* V4C2SSe (P-6m2), on the lattice of Ti4C2SSe: r2SCAN+SOC density of states within about 0.2 eV of the Fermi level 0.729 states/eV per atom
* Zn(0001) on Ti-ended Ti3AlC2(0001) (312 MAX structure): r2SCAN+rVV10 work of separation 3.52 J/m², contact angle 0 degrees, spacing 2.27 Å
* CuTaS3 (Pnma, orthorhombic), (101) slab, terminated by Cu over S: r²SCAN surface energy 0.31 J/m²
* VSb4O12 (P1): r2SCAN+U elastic constant (C11) 218 GPa, elastic constant (C12) 99.9 GPa, elastic constant (C13) 48.7 GPa, elastic constant (C22) 255 GPa, elastic constant (C23) 56.3 GPa, elastic constant (C33) 252 GPa
* Ta2FeSi2 (P4/mbm), at 8 GPa: mBEEF volume 13.3 Å³ per atom
* YMnAl4 (Pmma, orthorhombic): r²SCAN elastic constant (C44) 72.4 GPa, elastic constant (C55) 66.7 GPa, elastic constant (C66) 85.1 GPa
* BaAg2SnTeSe3 (P1): r2SCAN and r2SCAN+rVV10 electronic permittivity 7.75, ionic permittivity 6.96, refractive index 2.78, birefringence 0.351, reflectance below the gap 0.222, electronic polarisability 38.5 Å³ per formula unit
* strontium hexaferrite (SrFe12O19): RPBE (remark: the highest polar mode's) TO phonon at Γ 574 cm⁻¹
* ScMg5 (Cmmm, orthorhombic): r²SCAN states at the Fermi level per eV per atom of its element (Sc 3d) 1.65
* CsS3 (P-1, triclinic), p-type carriers: r2SCAN + spin-orbit coupling highest power factor over relaxation time (300 K) 5.8 ×10¹⁰ W/(m K² s), highest power factor over relaxation time (600 K) 6.5 ×10¹⁰ W/(m K² s)
* AuCuGaAl (F-43m, cubic): HSEsol+SOC volume 14.7 Å³ per atom
* TiRhPdIn (F-43m, cubic): r²SCAN mean Bader charge (Ti) 1.51 e, mean Bader charge (Rh) -1.09 e, mean Bader charge (Pd) -0.87 e, mean Bader charge (In) 0.46 e
* BaIr2In3 (Cmcm, orthorhombic): r²SCAN states at Fermi level with spin-orbit coupling 0.48 per eV per atom
* ordered Hg0.5Zn0.5Te (P63mc, hexagonal): PET-OMAD-S (machine-learned potential) formation energy -0.25 eV per atom
* clinopyroxene MnGeO3: r2SCAN+U formation energy -2.00 eV per atom
* Pd5S2 (P-1, triclinic): HISS density of states within about 0.4 eV of the Fermi level 0.343 states/eV per atom
* ScZr2B6 (P6/mmm, hexagonal): r²SCAN quadrupole coupling size (Zr) 17.5 MHz, highest NQR line (Zr) 5.25 MHz, field gradient Vzz (B) 0.24 ×10²¹ V/m², field gradient's asymmetry (B) 0.41, quadrupole coupling size (B) 0.236 MHz, highest NQR line (B) 0.121 MHz
* Ba2CaAl2P4 (C2/m), at 600 K: r2SCAN+rVV10 lattice thermal conductivity (a) 1.6 W/(m K), lattice thermal conductivity (b) 2.7 W/(m K), lattice thermal conductivity (c) 1.3 W/(m K)
* WO(SO4)2 (P21/c): r2SCAN+rVV10 bulk modulus 46 GPa
* PtS2 on Mo0.25W0.75Se2: r2SCAN+rVV10 with HSE06 band edges electron barrier from the lower sheet into the upper -0.598 eV
* Sr-åkermanite (Sr2MgSi2O7) (P-421m, tetragonal), electron transport: r2SCAN + spin-orbit coupling Seebeck coefficient at 300 K (doping 1e+18 per cm³) -394 μV/K, Seebeck coefficient at 300 K (doping 1e+19 per cm³) -204 μV/K, Seebeck coefficient at 300 K (doping 1e+20 per cm³) -63 μV/K
* V3O5F3 (Cc, monoclinic): r2SCAN+U mean Bader charge (V) 2.30 e, mean Bader charge (O) -0.96 e, mean Bader charge (F) -0.69 e
* ramsdellite TiO2 (Pnma), at 20 GPa: GGA-PBEsol volume 8.6 Å³ per atom; vs experimental value: TiO2 (Pnma) at ambient pressure: volume = 11.43 Å³/atom (diffraction)
* La2PdPtGe4 (Amm2, orthorhombic), 1/1 superlattice: r²SCAN volume 21.2 Å³ per atom
* CrIr (Pmma): r²SCAN bulk modulus 233 GPa
* AgMnSnS4 (Imma, orthorhombic), (001) slab, terminated by 2 S over 2 Sn, from the bulk band edges: r²SCAN surface electron affinity 5.68 eV
* Sr2Cu3AgGe4 (P-4m2, tetragonal): r²SCAN unscreened plasma energy of free electrons 5.60 eV, least unscreened plasma energy over polarisations 4.82 eV, lowest plasmon 13.26 eV, plasmonic quality −ε1/ε2 at 633 nm 1.1, sunlight absorbed by an opaque piece 34 %, daylight through a 10 nm film 50 %
* KTl2In3Cl6 (C2/m, monoclinic): r2SCAN+rVV10 shifted to the HSE06 gap refractive index at long wavelengths 2.10, electronic permittivity 4.40, refractive index at 589 nm 2.23, birefringence at long wavelengths 0.008, birefringence at 589 nm 0.014, Abbe number 9.7
* C4H4CoN2O6V2 (C2/c): r2SCAN+rVV10 elastic constant (C46) -1.0 GPa
* TiNbCu2Sn4 (P4mm, tetragonal), 119Sn nuclear gamma resonance (NGR) spectrum: r²SCAN mean isomer shift against CaSnO3 or SnO2 1.79 mm/s
* Ca5Bi3F (I4/mcm), at 300 K: r2SCAN+rVV10 lattice thermal conductivity 1.1 W/(m K), isotopically pure lattice thermal conductivity 1.1 W/(m K), lattice thermal conductivity in 100 nm grains 0.85 W/(m K), lattice thermal diffusivity 0.78 mm²/s, isochoric heat capacity 1.38 MJ/(m³ K), heat capacity weighted anharmonic linewidth percent of frequency 3.3
* NbFe4In (F-43m, cubic): r²SCAN field gradient Vzz (Nb) 0.00 ×10²¹ V/m², field gradient Vzz (Fe) -9.42 ×10²¹ V/m², field gradient's asymmetry (Fe) 0.00, field gradient Vzz (In) 0.00 ×10²¹ V/m²